Calculated properties

| crystal | space group | system | measured | theory | remark | top zone-centre optical mode [cm⁻¹] |
|---|---|---|---|---|---|---|
| Y2PdAl6 | P-3m1, trigonal | - | - | PET-MAD-S 1.6 (machine-learned potential) | without LO-TO splitting | 324 |
| ordered Cd0.2Zn0.8S0.6Te0.4 | R3m, rhombohedral | at 4 GPa | - | MACE-MPA-0 (machine-learned potential) | without LO-TO splitting | 325 |
| Sc3Ni2Al | P4/mmm, tetragonal | - | - | HSE06 hybrid DFT | without LO-TO splitting | 314 |
| manganese disulfide | Fmm2, orthorhombic | - | MnS2 (pyrite, Pa-3): highest zone-centre phonon = 480 cm⁻¹ (powder, Raman scattering in diamond anvil cell) | DFT-LDA | without LO-TO splitting | 430 |
| Ba4AsI5 | C2/m, monoclinic | - | - | HSE06 hybrid DFT | without LO-TO splitting | 130 |
| Ca6ZrSe8 | Fm-3m, cubic | - | - | PET-OMAD-S (machine-learned potential) | without LO-TO splitting | 255 |
| WRu2Zn | Fm-3m, cubic | - | - | vdW-DF-cx | without LO-TO splitting | 247 |
| vanadyl arsenate | P4/n, tetragonal | - | - | r2SCAN+U | without LO-TO splitting | 1035 |
| ZrAgAl | P-6m2, hexagonal | uniaxially strained by +0.75% along [0001] | - | DFT (PBEsol) | without LO-TO splitting | 315 |
| FeIr2Mg3 | P4/mmm, tetragonal | - | - | r2SCAN meta-GGA | not the ground state; without LO-TO splitting | 374 |
| Os6AlSi | P4/mmm | - | - | PET-OMat-S (machine-learned potential) | without LO-TO splitting | 285 |
| Mg2AuCu | Fm-3m, cubic | - | - | MACE-MPA-0 (machine-learned potential) | without LO-TO splitting | 255 |
| Sr4LaO(BO3)3 | Cm, monoclinic | - | - | r2SCAN meta-GGA | without LO-TO splitting | 1313 |
| Cu2ScO4 | C2/c, monoclinic | - | - | r2SCAN meta-GGA | without LO-TO splitting | 680 |
| Na2Mg2PSb | P4mm | - | - | BLYP | without LO-TO splitting | 301 |
| Y3Mn4Ge4 | Immm, orthorhombic | - | - | PET-OMat-S (machine-learned potential) | without LO-TO splitting | 254 |